Simulation summary

* Ca2La4Bi3N2 in I4/mmm, no. 139: r2SCAN+rVV10 bulk modulus 58 GPa
* Cr3V(PO4)6 in P1: HSE06 hybrid DFT computed least direct gap 1.28 eV
* Sr2AgCl6 in P21/c, no. 14: r2SCAN+rVV10 nearest neighbours (Ag–Cl) 2.44 Å, nearest neighbours (Sr–Cl) 2.93 Å
* K2CeI4Br2 in C2/m, no. 12: r2SCAN+rVV10 band centre from the valence band top (filled shells, I 5p) -1.23 eV, electrons per atom (filled shells, Br 4p) 5.4, band centre from the valence band top (filled shells, Br 4p) -1.85 eV
* Sb2Se2Te in R3m, -2% uniaxial strain along [0001]: HSE06+D3(BJ) volume 26.7 Å³/atom [measured: unstrained Sb2Se2Te (R3m): volume 28.79 Å³/atom (diffraction)]
* ScMg3Ni4 in P4/mmm, no. 123: r2SCAN meta-GGA colour CIELAB (L*) 78, colour CIELAB (a*) 3, colour CIELAB (b*) 13, colour CIELAB (C*) 14
* VPd in P4/nmm, no. 129: r2SCAN+rVV10 computed band gap 0.00 eV
* BaZn in Pnma, no. 62: DFT (PBEsol) (remark: doubtful) volume 33.1 Å³/atom
* C16H20CuN4O6 in P-1, no. 2: r2SCAN+rVV10 (remark: has imaginary modes; without LO-TO splitting) highest zone-center phonon 3768 cm-1
* Ti4NiRh3 in P4/mmm, no. 123: r2SCAN meta-GGA (remark: metallic, and in good metals electrons carry most of the heat) bulk over shear modulus 3.89, longitudinal sound speed 5.74 km/s, transverse sound speed 2.51 km/s, mean sound speed 2.84 km/s, Debye temperature 347 K, minimum lattice thermal conductivity 1.0 W/(m K)
* UPt2Sn in P63/mmc, no. 194, +0.8% biaxial strain in the (0001) plane: PET-OMat-S (machine-learned potential) (remark: doubtful: it relaxed to a cell whose proportions differ from the given one's by over 8%) energy relative to the unstrained cell 1.022 meV/atom, mean in-plane stress, positive in tension 0.892 GPa
* KRuO3 in R-3: r2SCAN meta-GGA energy above hull 31 meV/atom, cohesive energy 4.53 eV/atom, density 4.29 g/cm³
* Ba7PtAu3 in Cm, no. 8: r2SCAN meta-GGA states at the Fermi level per eV per atom of its element (Ba 5d) 0.84, states at the Fermi level per eV per atom of its element (Pt 5d) 0.081, states at the Fermi level per eV per atom of its element (Au 5d) 0.033
* wülfingite (Zn(OH)2): r2SCAN meta-GGA largest Pockels coefficient 0.66 pm/V, largest n3r 2.77 pm/V, largest n3r over the permittivity along the field 0.54 pm/V
* LaScAl2 in Fm-3m: PET-OMAD-S (machine-learned potential) (remark: without LO-TO splitting) highest zone-center phonon 235 cm-1
* Cs2HgSn3S8 in P212121, no. 19: B3LYP (remark: it relaxed far from the starting structure) computed band gap 3.08 eV [measured: band gap 2.72 eV (orthorhombic)]
* Y2Ni3CuGe4 in P-4m2, no. 115: r2SCAN meta-GGA states at the Fermi level per eV per atom of its element (Y 4d) 0.48, states at the Fermi level per eV per atom of its element (Ni 3d) 0.43, states at the Fermi level per eV per atom of its element (Cu 3d) 0.12, states at the Fermi level per eV per atom of its element (Ge 4s) 0.037, states at the Fermi level per eV per atom of its element (Ge 4p) 0.27
* NbRhCu in I4mm, no. 107: r2SCAN meta-GGA field gradient Vzz (Cu) -0.59 ×10²¹ V/m², field gradient's asymmetry (Cu) 0.00, quadrupole coupling size (Cu) 3.12 MHz, highest NQR line (Cu) 1.56 MHz
* NaNb3O8 in Ia-3, no. 206: HSE06 hybrid DFT magnetic moment 0.00 μB/atom
* ScHfCoSi2 in C2/m, no. 12: r2SCAN meta-GGA shear modulus 101 GPa, Young's modulus 247 GPa, Poisson ratio 0.22, density 7.21 g/cm³, hydrostatic bulk modulus 149 GPa, universal anisotropy index 0.07
* cadmium (0001) (P63/mmc)/sodium oxide (111) (Fm-3m) interface: r2SCAN+rVV10 (remark: this method failed a lab check: work of separation) work of separation 0.508 J/m²
* Tl2Ti2O7 in C2/m, no. 12: N12 (remark: doubtful: it includes the strain energy of another functional's geometry) formation energy -1.90 eV/atom
* lanthanum (0001) (P63/mmc)/lanthanum fluoride selenide (0001) (P63/mmc) interface: r2SCAN+rVV10 (remark: this method failed a lab check: work of separation) work of separation 1.47 J/m²
* 2H-MoS2 in P63/mmc, Cl on S's site next to Re on Mo's site: HSE06 hybrid DFT (remark: at or just beyond a band edge in HSE06) transition level above valence band (0/-1) 1.46 eV, transition level below conduction band (0/-1) -0.02 eV
* Mg4GeSi in P4/mmm, no. 123: r2SCAN meta-GGA electronic permittivity 12.9, ionic permittivity 6.75, refractive index 3.59, birefringence 0.000, reflectance below the gap 0.319, electronic polarisability 24.4 Å³ per formula unit
* melt-quenched amorphous Se-As-Te (30 at.% As and 11 at.% Te, balance Se): r2SCAN+rVV10 (remark: a learned potential made the glass) density 4.551 g/cm³, Young's modulus 15.073 GPa, mean coordination 2.333, mean bond length 2.459 Å, formation energy 0.002 eV/atom
* kappa-Al2O3: TASK onset of strong absorption (10 per μm) 8.989 eV, reflectance at 589 nm 5.430 %, refractive index at 589 nm 1.608, extinction coefficient at 589 nm 0.000, refractive index at 193 nm 1.716, extinction coefficient at 193 nm 0.000 [measured: Al2O3 (sapphire, R-3c): refractive index 1.755 (at 1000 nm)]
* marokite (CaMn2O4): RPBE (remark: in its own antiferromagnetic order) magnetic moment 0.00 μB/atom
* Pd8Sn2P in C2/m, no. 12: r2SCAN meta-GGA mean Bader basin volume (Pd) 16.4 Å³, mean Bader basin volume (Sn) 15.8 Å³, mean Bader basin volume (P) 12.3 Å³
* Y4NS2 in R-3m, no. 166: r2SCAN meta-GGA electrons outside the atoms per formula unit 0.43
* C11H15CuN3O5 in P-1, no. 2: r2SCAN+rVV10 energy above hull 148 meV/atom, cohesive energy 4.76 eV/atom, density 1.78 g/cm³
* SbGaS3 in R3m: PET-OMAD-S+D3(BJ) (machine-learned potential) formation energy -0.53 eV/atom